La2ScMg3 [P4/mmm, #123] was studied in r²SCAN, where its magnon bandwidth equals 253 meV. Within r²SCAN+rVV10, Ba3In2O6(001) [I4/mmm] deposited on BaTiO3(010) [Amm2], fit 2 is found to have a work of separation of 0.723 J/m^2, a minimum distance across the interface d_min of 2.64 Å and an interface dipole (ID) of -0.511 eV. NiAs2O4 [P4_2/mbc, #135] was studied in r²SCAN+U shifted to the HSE06 gap, where its direct absorption edge (α = 1 μm⁻¹) equals 4.40 eV, its calculated absorption threshold measured from the band-gap energy equals 0.43 eV, its direct absorption edge (α = 10 μm⁻¹) equals 4.76 eV, its α_dir(589 nm) equals 0.00 per μm and its ideal solar cell efficiency for a 0.5 μm thick absorber with direct absorption only equals 0.0 %. The (10-10) surface of Sr2Ni3 [P-3m1] (10.5 Å film) was studied in vdW-DF-cx, where its workfunction equals 3.01 eV. Within r²SCAN, Sc5Rh4Si10 [P4/mbm, #127] is found to have a density of states at the Fermi level of 0.39 per eV per atom. WMn3Te8 [R-3m, #166] was studied in HSE06, where its calculated band gap Eg equals 0.00 eV. Within r²SCAN+rVV10, Tl2BiPuSe4 [P2/m, #10] is found to have an electron effective mass me* at 4° to [101] of 0.21 m_0, an effective mass of electrons along the crystallographic b axis of 0.26 m_0 and an electron effective mass me* at 9° to [10−1] of 1.7 m_0. Within r²SCAN, the (110) surface of Fe7Co [Im-3m] is found to have a γ_surf of 2.56 J/m^2. As measured, CuMnAs (tetragonal Cu2Sb type, P4/nmm) has an ordered moment of 3.6 μB (film, for Mn, 300 K, neutron diffraction). Within BLYP, CuMnAs [P4/nmm, #129] ((001) in-plane biaxial strain of -2%) (remark: not the ground state) is found to have a density of states N(E) averaged over approximately EF ± 0.2 eV of 0.662 states/eV per atom, a spin polarization near the Fermi level of -14.85 % and a max. atomic spin moment ms of 2.475 μ_B. Within GGA-PBEsol, Hf6Co4Cu5Au [Amm2] (-1.6% uniaxial strain along [001]) is found to have a density of states N(E) averaged over approximately EF ± 0.4 eV of 0.744 states/eV per atom, a strain energy per atom of 1.714 meV atom⁻¹ and a uniaxial stress (+ tensile, − compressive) of -2.270 GPa. Within r²SCAN+rVV10, the (011) surface of C9H10AgNO2 [P2_1, #4] (terminated by half a layer of H over H, from the bulk band edges) is found to have an E_vac − E_VBM of 5.20 eV. Within r²SCAN, Pd7Zn3 [C2/m, #12] (remark: metallic, and in good metals electrons carry most of the heat) is found to have a bulk-to-shear modulus ratio of 3.69, a P-wave velocity VP of 4.55 km/s, a shear wave velocity of 2.03 km/s, an average acoustic velocity of 2.29 km/s, a Debye temperature of 280 K and a minimum lattice contribution to the thermal conductivity of 0.81 W m-1 K-1. Mg(BF4)2 [C2/m, #12] was studied in r²SCAN+rVV10, where its abs(CQ) for B equals 0.772 MHz and its frequency of the uppermost B NQR line equals 0.386 MHz. FeVAsO6 [P4_2nm, #102] was studied in r²SCAN+U, where its bulk modulus K equals 239 GPa. Within HSE06, Ba3FeSbO7 [I4mm, #107] is found to have a maximum absolute local magnetic moment on Fe (atomic-sphere integration) of 3.90 μ_B and a maximum absolute local magnetic moment on O (atomic-sphere integration) of 0.17 μ_B. NbNiRhIr [Pmmm, #47] was studied in r²SCAN, where its magnitude of ms(Ni) with SOC equals 0.47 μ_B, its magnitude of ms(Rh) with SOC equals 0.22 μ_B, its magnitude of ms(Ir) with SOC equals 0.16 μ_B and its net μ_spin (SOC) equals 0.67 μB per formula unit.